First-principles data

triclinic LuZn2SbSO5 in P1, no. 1 by PBE0 => calculated minimum direct energy gap 3.452 eV
monoclinic Na3Sc2TiS6 in C2/m, no. 12 by DFT-r2SCAN => m_e* 1.30 m₀
tetragonal Na2ZnP2O7 (sodium zinc pyrophosphate) in P4_2/mnm, no. 136 by DFT-r2SCAN => conduction-band effective mass parallel to the ab plane 0.46 m₀, electron m* (∥ c) 0.60 m₀
tetragonal Y2MnPt3Ge4 in P-4m2, no. 115 by DFT-r2SCAN => density of states at the Fermi level 0.28 per eV per atom
monoclinic AuV2O6 in C2/c, no. 15 by r2SCAN+U => first-neighbor distance r(V–O) 1.67 Å, first-neighbor distance r(Au–O) 2.06 Å
scheelite-type holmium orthovanadate by HSE12s => calculated energy band gap 4.57 eV [experimental value: HoVO4 (I41/amd): band gap = 3.79 eV (optical absorption)]
triclinic C26H22N4O10Zn2 in P-1, no. 2 by r2SCAN+rVV10 => 24 component of the elastic stiffness tensor in Voigt notation -0.8 GPa, 25 component of the elastic stiffness tensor in Voigt notation 0.3 GPa, 26 component of the elastic stiffness tensor in Voigt notation -3.2 GPa, 34 component of the elastic stiffness tensor in Voigt notation -12.1 GPa, 35 component of the elastic stiffness tensor in Voigt notation -0.8 GPa, 36 component of the elastic stiffness tensor in Voigt notation 5.2 GPa
Sr3Sc2Cr2As2O5 in I4/mmm, on the lattice of Ba3Sc2Cr2As2O5 by DFT-PBEsol => magnetic moment per atom 0.00 Bohr magnetons per atom
orthorhombic ZrNiSb in Pnma, no. 62 by DFT-r2SCAN => bulk modulus B 145 GPa
Y4Au3Zn in Pmm2 by DFT-r2SCAN => L* 82, CIE 1976 a* coordinate -3, b* value 13, C*_ab 13
tetragonal Ba2InO3F in P4/nmm, no. 129, missing O atom (v(O)), site 4f at 0.75 0.25 0.26, in the growth that favours it most by r2SCAN with HSE06 band edges (remark: further charges may be stable) => E_f(q = +2, E_F = E_VBM) -2.78 eV, E_f(q = +1, E_F = E_VBM) -0.92 eV, E_f(q = 0, E_F = E_VBM) 1.13 eV
tetragonal Fe2CoAl in P4mm, no. 99 by r2SCAN + spin-orbit coupling => orbital moment of Co for c-axis magnetisation 0.050 Bohr magnetons, local orbital moment on Co for spin quantisation along the a axis 0.059 Bohr magnetons
tetragonal LaZnGa6 in P4/mmm, no. 123 by DFT-r2SCAN => average La Bader charge 1.49 e, average Zn Bader charge -0.14 e, average Ga Bader charge -0.22 e
trigonal Ba3CdTa2O9 (barium cadmium tantalate) in P-3m1, no. 164, (01-12) surface plane, top layer half a layer of O, then BaTa by DFT-r2SCAN => outward displacement of the outermost O atoms relative to the slab centre 0.34 Å
monoclinic Rb2NaTl3Br6 in C2/m, no. 12 by DFT-HSE06 => calculated smallest direct band-gap energy E_g,dir 4.00 eV, calculated electronic band gap E_g with SOC included 3.79 eV, calculated SOC-corrected minimum direct gap 3.79 eV
CsSc(SeO4)2 in P-3 by diffusion Monte Carlo on cohesion (with LDA's fixed nodes) => DMC cohesive energy 4.34 eV per atom
triclinic C14H18Br2I2N2 in P-1, no. 2 by r2SCAN+rVV10 => bulk-to-shear modulus ratio 2.10, compressional wave velocity 2.68 km/s, transverse acoustic velocity 1.45 km/s, Debye velocity 1.62 km/s, T_Debye 211 K, lower limit of lattice thermal conductivity 0.60 W m⁻¹ K⁻¹
tetragonal CuHg2BS4 in I-4, no. 82, Li atom occupying a Hg lattice site (Li(Hg)), site 2c at 0 0.5 0.25, in the growth that favours it most by r2SCAN with HSE06 band edges => E_f(q = 0, E_F = E_VBM) 0.63 eV, E_f(q = -1, E_F = E_VBM) 0.66 eV
AgCd2InSe4 in Cm by DFT-r2SCAN => softest optical mode frequency at q = 0 (negative if unstable) 21.09 cm^-1
Ti2RuIr2GeSi in I212121 by DFT-r2SCAN => volumetric mass density 10.77 g/cm³, cohesive energy per atom 6.38 eV per atom
hexagonal Ca3In in P6_3/m, no. 176 by DFT-r2SCAN => modulus of rigidity (G) 10 GPa, elastic modulus 26 GPa
Ba3PdSe4 in Pmmm by DFT-HSE06 => calculated energy band gap 0.00 eV
orthorhombic CaMg5Rh2 in Immm, no. 71 by DFT-r2SCAN => 44 component of the elastic stiffness tensor in Voigt notation 9.7 GPa, 55 component of the elastic stiffness tensor in Voigt notation 32.3 GPa, 66 component of the elastic stiffness tensor in Voigt notation 36.7 GPa
orthorhombic TaNb2Mo2 in Cmcm, no. 63 by DFT-r2SCAN => main component V_zz of the EFG tensor at Ta 3.14 ×10²¹ V/m², EFG asymmetry (Ta) 0.99, abs(C_Q) for Ta 241 MHz, position of the highest-frequency peak in the tantalum NQR spectrum 46.1 MHz
cubic PrHg in Pm-3m, no. 221 by DFT-r2SCAN (remark: without LO-TO splitting) => highest optical phonon frequency at Γ 79 cm^-1
Y2Pd2Ge in Immm by MACE-MPA-0 (machine-learned potential) => atomic volume 21.0 Å³ per atom
tetragonal TiFeRh2 in P4/mmm, no. 123 by DFT-r2SCAN => ΔH_f -0.57 eV per atom
orthorhombic SrPtSb2 in Cmcm, no. 63 by r2SCAN+rVV10 => main component V_zz of the EFG tensor at Sr 0.57 ×10²¹ V/m², EFG asymmetry (Sr) 0.92, abs(C_Q) for Sr 4.22 MHz, position of the highest-frequency peak in the strontium NQR spectrum 0.653 MHz
rhombohedral Cd4TeSe3 in R3m, no. 160 by r2SCAN+rVV10 (remark: without LO-TO splitting) => highest optical phonon frequency at Γ 198 cm^-1
trigonal Na14Mn2O9 (10-10) in P-3, no. 147, top layer Na, then NaO by r2SCAN+U => γ_surf 0.72 J m-2
monoclinic NaGeO(PO4) in C2/c, no. 15 by r2SCAN + spin-orbit coupling => r2SCAN gap with SOC 4.43 eV
Cu8HgCd15In7BS32 in P1 by r2SCANh => volumetric mass density 4.83 g/cm³